Simulation summary

DFT-HSE06 gives a random alloy of Ge0.25Sn0.75S [Pnma] a computed bandgap of 1.32 eV. In experiments on Ge0.25Sn0.75S (Pnma), the band gap is 1.27 eV (nanostructure, diffuse reflectance). DFT-r2SCAN predicts that Rh5TiMg2B2 [P4/mbm] has a Ti 3d contribution to N(E_F) in states per eV per Ti atom of 0.42, a Rh 4d contribution to N(E_F) in states per eV per Rh atom of 0.22 and a B 2p contribution to N(E_F) in states per eV per B atom of 0.13. DFT-r2SCAN predicts that NbTl2RbSe4 [I-42m] (at 1 GPa) has a V/N of 31.4 A^3/atom. Stillinger-Weber (force field) gives ordered Cd0.4Zn0.6Se0.6Te0.4 [R3m] (remark: without LO-TO splitting) a highest Γ-point phonon frequency of 312 1/cm. DFT-PBEsol predicts that the (114) surface of Cr3BeSiB4 [Imm2] (no spin) has a γ_surf of 2.57 J/m². DFT-r2SCAN predicts that K3Ta(O2)4 (potassium tetraperoxotantalate) [I-42m] has a largest longitudinal piezoelectric stress constant of 0.38 C/m², a maximum longitudinal piezoelectric coefficient d_33* of 12.1 pC/N, a magnitude of the piezoelectric charge constant under hydrostatic pressure of 0.0 pC/N, a highest longitudinal piezoelectric coefficient g of 136 mV m/N, a maximum k_t² of 2.8 % and a maximum effective transverse piezoelectric coefficient e_31,f of 0.84 C/m². DFT-r2SCAN predicts that PtFeZr2Sb2 [I-42d] has a highest longitudinal-optic (LO) polar mode frequency of 289 1/cm. r2SCAN+rVV10 predicts that Cu2PbSiS4 [P3221] has a V/N of 19.7 A^3/atom. HSE06 + SOC predicts that electrons in MgZnSe2 [P3m1] has a thermopower at 300 K for a doping level of 1e+18 cm⁻³ of -264 μV K⁻¹, a thermopower at 300 K for a doping level of 1e+19 cm⁻³ of -100 μV K⁻¹ and a thermopower at 300 K for a doping level of 1e+20 cm⁻³ of -26 μV K⁻¹. r2SCAN+rVV10 predicts that CuNi2Sr2 [R-3m] has a CIE 1976 lightness of 74, a CIELAB red-green coordinate a* of 1, a yellowness (b*) of 5 and a C* of 5. r2SCAN+rVV10 and r2SCAN predicts that BaI2 [P-62m] has a Fröhlich polaron constant α of conduction electrons of 3.65, an electron polaron stabilization energy of 49 meV, a polaron mass for electrons of 1.2 m0 and an average longitudinal optical (LO) phonon energy of 13 meV. r2SCAN+rVV10 with HSE06 band edges predicts that the PdCu3(110)/indium oxide (110) interface (remark: this method failed a lab check: a barrier's change between two metals on one substrate) has a barrier height Φ_Bn of 5.4e-05 eV and a barrier height Φ_Bp of 2.60 eV. G0W0 from r2SCAN gives TeSeO4 [Pmc21] a computed direct–fundamental quasiparticle gap difference (G₀W₀, electron–hole interaction neglected) of 0.05 eV. HSE06 + SOC predicts that electrons in In2CaSr2As4 [C2/m] has a peak τ-scaled power factor σS²/τ at 300 K under the constraint abs(S) ≥ 100 μV K⁻¹ of 4.9 ×10¹⁰ W/(m K² s). r2SCAN+rVV10 predicts that Pm-3m LaPd3(100) on Pnma YF3(010) has a minimum interfacial distance of 2.51 angstrom and a dipole potential step across the interface of 0.14 eV. DFT-r2SCAN predicts that Sn4Cu4Er3 [C2/m] has an electronic DOS at the Fermi energy of 0.21 per eV per atom.